First-principles data

Task: estimate the DFT (r2SCAN) result for YMgPd5Si2 (P4/mmm, no. 123).
Answer: Y-site Vzz -0.63 ×10²¹ V/m², Y-site field-gradient asymmetry parameter 0.00, Mg-site Vzz -0.92 ×10²¹ V/m², Mg-site field-gradient asymmetry parameter 0.00, magnitude of the Mg quadrupole coupling constant 4.41 MHz and highest Mg NQR frequency 1.32 MHz

Q: What does r²SCAN+U give for MgInCrO4 (P4122, no. 91)?
A: The gravimetric heat capacity at constant volume (298 K) is 0.512 J/(g K).

Task: estimate the DFT (r2SCAN) result for Sr6Mg2In (Fmmm, no. 69).
Answer: bulk modulus K 18 GPa

Task: estimate the DFT (r2SCAN) result for Er4Rh7Sb6 (Im-3m, no. 229).
Answer: vibrational Helmholtz free energy at 50 K 24 meV per atom, vibrational Helmholtz free energy at 100 K 18 meV per atom, vibrational Helmholtz free energy at 200 K -5 meV per atom, vibrational Helmholtz free energy at 298 K -40 meV per atom, vibrational Helmholtz free energy at 600 K -192 meV per atom and vibrational Helmholtz free energy at 1000 K -453 meV per atom

Task: estimate the r²SCAN+rVV10 result for Ba6IrO (P-31m, no. 162).
Answer: density of states at the Fermi level with spin-orbit coupling 0.76 per eV per atom

Q: What does DFT (r2SCAN) give for Hf3Pd4Bi2Sb2 (I-42m, no. 121)?
A: The average QTAIM atomic volume of Hf is 15.4 Å3, the average QTAIM atomic volume of Pd is 23.0 Å3, the average QTAIM atomic volume of Bi is 31.9 Å3 and the average QTAIM atomic volume of Sb is 27.6 Å3.

Q: What does DFT (r2SCAN) give for Ca3Al2As4 (C2/c, no. 15) (T = 600 K)?
A: The median mean free path of heat-carrying phonons is 11 nm, the median vg of heat-carrying phonons is 2.8 km s⁻¹ and the median lifetime of heat-carrying phonons is 3.5 ps.

Q: What does DFT (r2SCAN) give for ZrCoGa5 (P4/mmm) (remark: metallic, and in good metals electrons carry most of the heat)?
A: The Wiedemann–Franz estimate of κe at T = 300 K is 43 W/m·K, the bulk modulus divided by modulus of rigidity is 1.87, the longitudinal wave speed cL is 5.24 km s⁻¹, the vt is 2.93 km s⁻¹, the vm is 3.26 km s⁻¹, the θD is 386 K and the glass limit of κ_lat is 0.98 W/m·K.

Q: What does OFR2 give for L12-ordered CrPt3?
A: The DOS near EF (about ±0.4 eV) is 1.121 states/eV per atom, the spin polarization near EF is 54.67 % and the largest local spin magnetic moment μ_spin is 2.917 μB.
When it is measured, the ordered moment is 2.88 μB (for Cr, polarized neutron diffraction).

Task: estimate the r²SCAN+rVV10 result for LaAsTe(101) on top of BaTe3(100).
Answer: ideal work of separation 0.42 J/m², shortest distance across the interface 3.22 Å and potential step due to the interface dipole -1.07 eV

Task: estimate the r²SCAN+rVV10 with HSE06 band edges result for V on Cu's site in sulvanite-type Cu3VTe4 (P-43m).
Answer: unpaired-spin count for q = +1 3, unpaired-spin count for q = 0 4 and unpaired-spin count for q = -2 2

Q: What does DFT (r2SCAN) give for VMnSi4 (C2/m, no. 12)?
A: The Si–Si nearest-neighbor distance is 2.46 Å, the Mn–Si nearest-neighbor distance is 2.48 Å and the V–Si nearest-neighbor distance is 2.51 Å.

Task: estimate the DFT (r2SCAN) result for Zr2B (Cmcm, no. 63).
Answer: zirconium 4d density of states at the Fermi energy per eV per zirconium atom 0.83 and boron 2p density of states at the Fermi energy per eV per boron atom 0.17

Q: What does DFT (r2SCAN) give for LaCu4Au (F-43m, no. 216)?
A: The shear modulus is 30.5 GPa, the elastic modulus is 84.0 GPa, the Poisson coefficient is 0.38, the ρ_calc is 10.3 g cm⁻³, the bulk modulus of elasticity is 114 GPa and the Ranganathan–Ostoja-Starzewski anisotropy index is 0.02.

Q: What does DFT (r2SCAN) give for La2Mo3O12 (C2/c) (at 300 K)?
A: The median mean free path of heat-carrying phonons is 8.8 nm, the median vg of heat-carrying phonons is 2.1 km s⁻¹ and the median lifetime of heat-carrying phonons is 4.0 ps.

Task: estimate the r²SCAN+rVV10 result for C16H20Cl2CuN8O6 (P-1, no. 2).
Answer: magnitude of the Cl quadrupole coupling constant 20.2 MHz and highest Cl NQR frequency 10.1 MHz

Task: estimate the r²SCAN with HSE06 band edges result for O on As's site in Be2GeSiAs4 (I-4).
Answer: ZPL position for hole capture by a center of charge -1 0.66 eV, Franck–Condon shift for hole capture at charge -1 0.33 eV, average phonon energy for hole capture in charge state -1 33 meV, lower bound on the HR factor for hole capture at charge -1 10.0, crossing-point barrier for nonradiative multiphonon hole capture by the center in charge state -1 0.08 eV and luminescence band maximum for radiative capture of a hole by the defect with charge -1 0.33 eV

Task: estimate the PBEsol+DMFT result for Ta4MnP (P4/mcc, no. 124).
Answer: largest persistent d-electron local moment in the paramagnet 0.519 μB, maximum equal-time d-shell moment 2.011 μB and quasiparticle mass renormalization 1.152

Task: estimate the DFT (r2SCAN) result for Cs4U3Mo3O20 (P1, no. 1).
Answer: Mo 4d electron count per atom (filled states) 3.4, occupied Mo 4d band center relative to the valence band maximum -3.98 eV, O 2p electron count per atom (filled states) 4.6 and occupied O 2p band center relative to the valence band maximum -2.27 eV

Q: What does DFT (r2SCAN) give for MgAl2GeN4 (I-42m, no. 121)?
A: The average volume per atom is 11.0 Å^3/atom.

Q: What does r²SCAN+rVV10 with HSE06 band edges give for C2/m NbTe2(20-1) on P63mc CdS(11-20) (remark: this method failed a lab check: a barrier's change between two metals on one substrate)?
A: The φBn is 0.900 eV and the φBp is 1.29 eV.

Q: What does hybrid DFT (HSE06) give for the (010) surface of BaV2O6 (P21/c) (5.3 Å film)?
A: The VBM depth below vacuum is 7.44 eV.

Task: estimate the r²SCAN+rVV10 result for SmSI (R-3m, no. 166).
Answer: elastic modulus c11 54.6 GPa, elastic modulus c12 30.9 GPa, elastic modulus c13 14.0 GPa, elastic modulus c33 28.2 GPa, elastic modulus c44 9.5 GPa and elastic modulus c14 0.2 GPa

Task: estimate the DFT (r2SCAN) result for Rb2Hg7 (P-3m1, no. 164).
Answer: (1/ρ)(dρ/dT) at 300 K 0.33 % per K, electrical resistivity at 77 K 18 uOhm cm, ρ_wire (8 nm, 300 K, best of three axes) 99 uOhm cm, current-weighted average electron MFP ⟨ℓ⟩ at 300 K 4.3 nm, Drude momentum relaxation time at 300 K 5.4 fs and Wiedemann–Franz estimate of κe at T = 300 K 10 W/m·K

Q: What does DFT (r2SCAN) give for Ru4AuGa5 (P4/mmm)?
A: The theoretical SOC-corrected band gap is 0.00 eV.

Task: estimate the r²SCAN+rVV10 result for melt-quenched amorphous As-Se-S-Ag (23 at.% Se, 22 at.% S and 21 at.% Ag, balance As) (remark: a learned potential made the glass; this method failed its lab check; its conductivities tend to be low).
Answer: thermal conductivity at 300 K from Allen-Feldman theory 0.198 W/m·K and thermal diffusivity κ/(ρc) at 300 K 0.119 mm²/s

Q: What does r²SCAN+rVV10 give for C40H28O2P2 (P-1, no. 2)?
A: The theoretical Eg (direct) is 2.47 eV.

Q: What does DFT (r2SCAN) give for TiNb3In2C2 (P3m1, no. 156)?
A: The ε″ (interband, 3 eV) is 18 and the ε″ (interband, 5 eV) is 15.

Q: What does DFT (r2SCAN) give for Zr4As3 (I-43d)?
A: The σ_abs/V for a small spherical nanoparticle in water at λ = 400–700 nm is 18 μm²/μm³ and the σ_abs/V for a small spherical nanoparticle in water at λ = 700–1350 nm is 4.6 μm²/μm³.

Task: estimate the hybrid DFT (HSE06) result for B19 MoPt (ε_[001] = -1%, uniaxial).
Answer: lowest Γ-point phonon frequency excluding acoustic modes (imaginary reported as negative) 102.0 1/cm

Task: estimate the r²SCAN+U result for NiFeHfO5 (P-1, no. 2).
Answer: E_form -2.19 eV per atom

Q: What does DFT (r2SCAN) give for La7Ni2Te2 (Imm2, no. 44)?
A: The E_form is -0.73 eV per atom.